Simulation summary

InLiCl₂ (space group Ima2, No. 46) was studied in r2SCAN + SOC, where its valence-band spin splitting equals 5 meV, its conduction-band spin splitting equals 8 meV and its conduction-band spin-splitting coefficient α equals 0.14 eV Å.
Within r2SCAN + SOC, Hg₂MgS₃ (space group Imm2, No. 44) (remark: The undoped crystal's own electrons and holes change the coefficient by 10 μV/K or more up to 10¹⁸ per cm³ at 900 K, and the second set's often at heavier doping and lower temperature too. Those values hang on the gap, and on giving electrons and holes the same relaxation time. r2SCAN usually makes a gap too narrow. HSE06 gives these bands a gap of 1.53 eV) is found to have an undoped thermopower S at 600 K with relaxation time inversely proportional to the DOS of -789 μV/K and an undoped thermopower S at 900 K with relaxation time inversely proportional to the DOS of -518 μV/K.
Within r2SCAN with HSE06's shift, a-Hf–Ti–Si–Ta–O (20.1 at.% Hf, 6.2 at.% Ti, 3.9 at.% Si, 2.6 at.% Ta and 67.1 at.% O) (remark: a learned potential made the glass) is found to have a computed Tauc optical gap of 4.539 eV and a n at 633 nm of 2.048.
Cs2LiCaCl5 (space group Cmc21) was studied in r2SCAN+rVV10, where its hole eff. mass (a direction) equals 2.9 m₀ and its m*_h,∥c equals 46 m₀.
Ag₄YLa₅ (space group P4/mmm, No. 123) was studied in DFT (r2SCAN), where its bare plasma frequency ω_pl equals 3.26 eV, its Fermi velocity v_F (rms) equals 3.57 ×10⁵ m/s, its resistivity–mean free path product (ρλ) equals 18.8 ×10⁻¹⁶ Ω m², its minimum unscreened plasma frequency equals 1.32 eV, its ħω_p (max) equals 3.88 eV and its resistivity × MFP along the best axis equals 13.6 ×10⁻¹⁶ Ω m².
Within DFT (r2SCAN), Ti₂ScB₆ (space group P6/mmm, No. 191) is found to have a calculated density of 4.22 g/cm³, a signed distance to the hull of all other phases (positive above) of -2 meV per atom, an atomization energy per atom of 6.64 eV/atom and an electronic density of states at the Fermi level N(E_F) of 0.18 per eV per atom.
Within r2SCAN+rVV10, SnTlLiTe₂ (space group C2/m, No. 12) is found to have a b-axis electron effective mass of 0.16 m₀, a m_e* (4° from [001]) of 0.28 m₀ and an electron effective mass m* along a direction tilted 4° from the reciprocal axis a* of 0.46 m₀.
Within DFT (PBEsol), Pd₃Ir₂Co (space group R32, No. 155) (using the CoNi₂Pd₃ cell parameters) is found to have an electronic DOS in a window of about ±0.2 eV centered on the Fermi energy of 1.381 states/eV per atom, a spin polarization near E_F of -8.80 % and a highest spin magnetic moment among all atomic sites of 1.604 μB.
Within DFT (r2SCAN), ZnCa₃ (space group Pnma, No. 62) is found to have a ΔE_f of -0.12 eV/atom.
PbSn₃ (space group I4̄2d, No. 122) was studied in DFT (r2SCAN), where its computed band gap E_g equals 0.00 eV.
ordered HfSn₀.₅Ge₀.₅O₄ (space group Cmmm, No. 65) was studied in WC, where its computed band gap E_g equals 1.97 eV.
cubic SZO (space group Pm3̄m, No. 221) was studied in DFT (r2SCAN), where its compression modulus equals 167 GPa. As measured, SrZrO3 (Pnma) has a bulk modulus of 157 GPa (powder, quoted from McKnight et al. and Knight and Bull).
Within HSE06 fit to orders, Mn₁₃Cu₁₁O₃₂ (space group R3, No. 146) (transition: Curie) is found to have a mean-field T_C from exchange constants fitted to HSE06 energies of magnetic configurations of 177 K, a Curie-Weiss temperature from HSE06 energy mapping of 45 K, a spin-wave bandwidth (HSE06, total-energy mapping) of 58 meV and a spin-wave stiffness constant from a fit to HSE06 energies of magnetic configurations of 60 meV Å².
NbF₅ (niobium pentafluoride) (space group P4/n, No. 85) (pressurized to 3 GPa) was studied in EV93 (remark: doubtful), where its directional harmonic mean hole mass ⟨1/m_h*⟩⁻¹ equals 7.778 m₀.
CoCaSrO₄ (space group P1̄, No. 2) was studied in r2SCAN+U, where its electron effective mass m_e* at 17° to [11̄1̄] equals 28 m₀.
Within DFT (r2SCAN), orthorhombic perovskite sodium magnesium fluoride (temperature: 300 K) is found to have a frequency below which phonons contribute 50% of κ_L in 100 nm grains of 103 1/cm and a frequency below which phonons contribute 90% of κ_L in 100 nm grains of 411 1/cm.